Within LDA, an atomically thin sheet of gallium monosulfide (R3m, #160) (3 layers thick) is found to have a cleavage energy E_cl of 0.1 J/m².
graphite fluoride (CF) (P-3m1, #164) was studied in r2SCAN+rVV10, where its rigidity modulus equals 62 GPa and its Young's modulus E equals 151 GPa.
Within r2SCAN, TlI-type stannous sulfide is found to have a theoretical E_g^dir of 1.038 eV. When SnS (α, orthorhombic) is measured, the smallest direct gap is 1.3 eV.
A (110) slab of Cu2MgTi (P4/mmm, #123) (8.8 Å thick film) was studied in PBE, where its average nearest-neighbour interatomic distance equals 2.571 Å, its height difference between the highest and lowest nuclei in the film equals 6.952 Å and its separation of the closest pair of atoms equals 2.510 Å.
Within PBE, Au2BiInSc2 (I-42d, #122) is found to have a theoretical smallest valence-to-conduction band separation at the same k-point of 0.09 eV.
Within PBE, ClHgLuSe2 (C2/m, #12) is found to have a density ρ of 6.01 g/cm³, a formation energy with respect to competing phases of 50 meV per atom and a cohesive energy per atom of 3.45 eV/atom.
Within r2SCAN+U, FeO6TaZn2 (R3, #146) is found to have a largest site-resolved magnetic moment of 3.99 Bohr magnetons, a saturation magnetic polarisation J_s of 0.00 T and a magnetic energy difference ΔE = E_other − E_FM (lowest-energy other order) of -9 meV per magnetic atom.
Within PBE+D3(BJ), an atomically thin sheet of silicon(IV) sulfide (P2_1/c, #14) (2 layers thick) is found to have a CBM depth below vacuum of 3.3 eV.
diamond (carbon) (at 6 GPa) was studied in r2SCAN, where its average volume per atom equals 6 Å^3/atom. Experimentally, C (Fd-3m) at ambient pressure has a volume of 5.67 Å³/atom (diffraction).
GaLa2MnO6 (P2_1/c, #14) was studied in r2SCAN+U, where its average volume per atom equals 12 Å^3/atom.
Within PBE+D3(BJ), an atomically thin sheet of Bi3SbTe6 (Pm, #6) (2 layers thick) is found to have a cleavage energy E_cl of 0.4 J/m².
(POCl3)(Cl2) (P21/m) was studied in r2SCAN+D4, where its density ρ equals 1.85 g/cm³ and its formation energy with respect to competing phases equals 14 meV per atom.
Within r2SCAN+rVV10, Pb2Mg5Se7 (R-3m) is found to have an average sound velocity v_m of 2.87 km s⁻¹, a highest acoustic velocity v_max over all propagation directions of 4.70 km s⁻¹, a minimum sound velocity over all directions of 2.39 km s⁻¹, a polycrystalline acoustic impedance of 25.5 MRayl and a Cahill's glass limit of the phonon thermal conductivity at 300 K of 0.63 W/mK.
Within r2SCAN with independent particles and HSE06's gap, delafossite CuAlO2 (R-3m) is found to have an IPA optical dielectric constant of 4.59, an Abbe number V_d of 14.7, a difference in optical absorption threshold between polarizations of 0.06 eV and an optical absorption coefficient α at 589 nm of 0.00 per μm. In the lab, it shows an electronic permittivity of 5.1 (single crystal, in the basal plane, fit to refractive-index dispersion from interference fringes).
Ac2CaSb4 (P-4m2, #115) was studied in PBE, where its magnetic moment per atom equals 0.0 μB per atom.
Within MACE-MPA-0 (machine-learned potential), antifluorite disodium selenide is found to have an average volume per atom of 27 Å^3/atom. When it is measured, the volume is 26.31 Å³/atom (diffraction).